Calculated properties

Q: What does HSE06 give for Lu4O4TeSe [P2/m, monoclinic]?
A: The theoretical least direct gap is 1.96 eV.

Task: estimate the HSEsol result for zinc-blende silicon carbide.
Answer: theoretical band gap 2.19 eV
Experimentally, SiC (F-43m) has a band gap of 2.3 eV (β, sphalerite, 298 K).

Q: What does r2SCAN give for BeCo2O4 (beryllium cobalt oxide) [Fd-3m, cubic]?
A: The volume is 8.1 Å³/atom.

Task: estimate the PBEsol result for face-centered cubic palladium (+0.75% biaxial strain in the (001) plane).
Answer: volume 14.6 Å³/atom
Measurements on unstrained Pd (Fm-3m) find a volume of 14.71 Å³/atom (diffraction).

Task: estimate the r²SCAN+U+rVV10 result for MnTi2Cl6 [P-31m].
Answer: density 2.92 g/cm³

Task: estimate the PET-MAD-S 1.6 (machine-learned potential) result for TaVGe (tantalum vanadium germanide) [P3m1, trigonal].
Answer: lowest optical phonon at the zone centre (negative if imaginary) 123.2 cm⁻¹

Task: estimate the r2SCAN result for monoclinic potassium tetrafluoroargentate(II).
Answer: volume 17.8 Å³/atom
When K2AgF4 (Cmce) is measured, the volume is 17.95 Å³/atom (200 K, diffraction).

Q: What does PBEsol give for MgTe [Fm-3m]?
A: The bulk modulus is 50 GPa.

Task: estimate the PBE result for the (001) surface of rutile GeO2 [P42/mnm] (8.7 Å film).
Answer: surface energy 1.85 J/m2

Q: What does PBE give for CsNi2Cu2Se2 (cesium nickel copper selenide) [Cmmm, orthorhombic]?
A: The volume is 20.1 Å³/atom.

Q: What does r2SCAN give for the Y-Ru compound YRu [Pm-3m, cubic]?
A: The density is 8.09 g/cm³, the energy above competing phases is 37 meV/atom, the cohesive energy is 5.50 eV/atom and the states at Fermi level is 0.60 per eV per atom.

Q: What does r2SCAN give for Ba7Hf6TiO21 (barium hafnium titanium oxide) [R-3, rhombohedral]?
A: The net magnetic moment is 0.00 μB/atom.